{"formula": "barium zirconium sulfide", "sg": "No. 12", "measured": "BaZrS3 (Pnma): Young's modulus 84.2 GPa (single crystal, nanoindentation)", "xc": "r2SCAN+rVV10", "shear modulus [GPa]": 18.1, "Young's modulus [GPa]": 47.9, "Poisson ratio": 0.33, "density [g/cm³]": 4.22, "hydrostatic bulk modulus [GPa]": 43.7, "universal anisotropy index": 6.1}
{"formula": "Mg4Te3S", "sg": "P3m1", "xc": "r2SCAN+rVV10", "shear modulus [GPa]": 14, "Young's modulus [GPa]": 37}
{"formula": "Sr6Ti3MoO14", "sg": "No. 25", "xc": "r2SCAN+U", "shear modulus [GPa]": 89.6, "Young's modulus [GPa]": 225, "Poisson ratio": 0.26, "density [g/cm³]": 5.21, "hydrostatic bulk modulus [GPa]": 154, "universal anisotropy index": 0.10}
{"formula": "GaAl3", "sg": "No. 221", "xc": "r2SCAN", "shear modulus [GPa]": 21, "Young's modulus [GPa]": 59}
{"formula": "BaSr6Mg2", "sg": "No. 12", "xc": "r2SCAN", "shear modulus [GPa]": 8.1, "Young's modulus [GPa]": 20.1, "Poisson ratio": 0.25, "density [g/cm³]": 2.66, "hydrostatic bulk modulus [GPa]": 13.2, "universal anisotropy index": 0.83}
{"formula": "Ca2Ir2ZnSn3", "sg": "No. 8", "xc": "r2SCAN", "shear modulus [GPa]": 38.0, "Young's modulus [GPa]": 97.6, "Poisson ratio": 0.29, "density [g/cm³]": 8.53, "hydrostatic bulk modulus [GPa]": 73.0, "universal anisotropy index": 0.94}
{"formula": "TiTa6Mo2", "sg": "No. 12", "xc": "r2SCAN", "shear modulus [GPa]": 70.4, "Young's modulus [GPa]": 189, "Poisson ratio": 0.34, "density [g/cm³]": 14.1, "hydrostatic bulk modulus [GPa]": 199, "universal anisotropy index": 0.23}
{"formula": "CuSi4O8N2Cl", "sg": "No. 11", "xc": "r2SCAN+rVV10", "shear modulus [GPa]": 20, "Young's modulus [GPa]": 52}
{"formula": "CaB2C2", "sg": "I4/mcm", "xc": "r2SCAN", "shear modulus [GPa]": 103, "Young's modulus [GPa]": 248, "Poisson ratio": 0.21, "density [g/cm³]": 2.70, "hydrostatic bulk modulus [GPa]": 112, "universal anisotropy index": 2.4}
{"formula": "SrPd2Al9", "sg": "No. 141", "xc": "r2SCAN", "shear modulus [GPa]": 34.6, "Young's modulus [GPa]": 92.2, "Poisson ratio": 0.33, "density [g/cm³]": 4.33, "hydrostatic bulk modulus [GPa]": 91.8, "universal anisotropy index": 0.66}
{"formula": "Ho3Fe2Ge4", "sg": "No. 12", "xc": "r2SCAN", "shear modulus [GPa]": 51, "Young's modulus [GPa]": 130}
{"formula": "BaCoSi", "sg": "No. 129", "xc": "r2SCAN+rVV10", "shear modulus [GPa]": 17.7, "Young's modulus [GPa]": 45.1, "Poisson ratio": 0.27, "density [g/cm³]": 4.90, "hydrostatic bulk modulus [GPa]": 28.4, "universal anisotropy index": 8.7}
{"formula": "Nb6PdGa", "sg": "No. 200", "xc": "r2SCAN", "shear modulus [GPa]": 72.1, "Young's modulus [GPa]": 191, "Poisson ratio": 0.33, "density [g/cm³]": 8.82, "hydrostatic bulk modulus [GPa]": 184, "universal anisotropy index": 0.42}
{"formula": "Nd2Co(SO4)2(TeO3)2", "sg": "P-1", "xc": "r2SCAN+U", "shear modulus [GPa]": 22.0, "Young's modulus [GPa]": 56.8, "Poisson ratio": 0.29, "density [g/cm³]": 4.85, "hydrostatic bulk modulus [GPa]": 37.8, "universal anisotropy index": 3.8}
{"formula": "CaB2O4", "sg": "Pbcn", "measured": "density 2.7 g/cm³ (orthorhombic)", "xc": "r2SCAN", "shear modulus [GPa]": 41.1, "Young's modulus [GPa]": 106, "Poisson ratio": 0.29, "density [g/cm³]": 2.71, "hydrostatic bulk modulus [GPa]": 71.9, "universal anisotropy index": 3.1}
{"formula": "CoZn2", "sg": "No. 63", "xc": "r2SCAN", "shear modulus [GPa]": 53.1, "Young's modulus [GPa]": 141, "Poisson ratio": 0.33, "density [g/cm³]": 8.47, "hydrostatic bulk modulus [GPa]": 134, "universal anisotropy index": 1.8}
{"formula": "BaSb3", "sg": "No. 12", "xc": "r2SCAN+rVV10", "shear modulus [GPa]": 20.7, "Young's modulus [GPa]": 51.2, "Poisson ratio": 0.24, "density [g/cm³]": 6.00, "hydrostatic bulk modulus [GPa]": 32.3, "universal anisotropy index": 0.35}
{"formula": "HfTiN2", "sg": "No. 141", "xc": "r2SCAN", "shear modulus [GPa]": 178, "Young's modulus [GPa]": 439, "Poisson ratio": 0.24, "density [g/cm³]": 9.91, "hydrostatic bulk modulus [GPa]": 279, "universal anisotropy index": 0.24}
{"formula": "CuGe2P3", "sg": "No. 44", "measured": "CuGe2P3 (alloy, F-43m): bulk modulus 86.7 GPa; CuGe2P3 (phase not stated): density 4.318 g/cm³", "xc": "r2SCAN", "shear modulus [GPa]": 58.3, "Young's modulus [GPa]": 144, "Poisson ratio": 0.23, "density [g/cm³]": 4.37, "hydrostatic bulk modulus [GPa]": 90.2, "universal anisotropy index": 0.47}
{"formula": "Mg6Bi2N", "sg": "No. 225", "xc": "r2SCAN", "shear modulus [GPa]": 5.7, "Young's modulus [GPa]": 16.4, "Poisson ratio": 0.45, "density [g/cm³]": 5.21, "hydrostatic bulk modulus [GPa]": 52.6, "universal anisotropy index": 0.00}
{"formula": "HP-LaPtSn", "xc": "r2SCAN+rVV10", "shear modulus [GPa]": 50, "Young's modulus [GPa]": 129}
{"formula": "Co2FeF8", "sg": "No. 42", "xc": "r2SCAN+U", "shear modulus [GPa]": 39.3, "Young's modulus [GPa]": 106, "Poisson ratio": 0.35, "density [g/cm³]": 4.50, "hydrostatic bulk modulus [GPa]": 114, "universal anisotropy index": 1.9}
{"formula": "Fe2Rh3Al", "sg": "No. 65", "xc": "r2SCAN", "shear modulus [GPa]": 99.3, "Young's modulus [GPa]": 258, "Poisson ratio": 0.30, "density [g/cm³]": 9.29, "hydrostatic bulk modulus [GPa]": 213, "universal anisotropy index": 0.17}
{"formula": "CrV5(PO4)6", "sg": "No. 1", "xc": "r2SCAN+U", "shear modulus [GPa]": 51.9, "Young's modulus [GPa]": 141, "Poisson ratio": 0.35, "density [g/cm³]": 3.42, "hydrostatic bulk modulus [GPa]": 160, "universal anisotropy index": 1.0}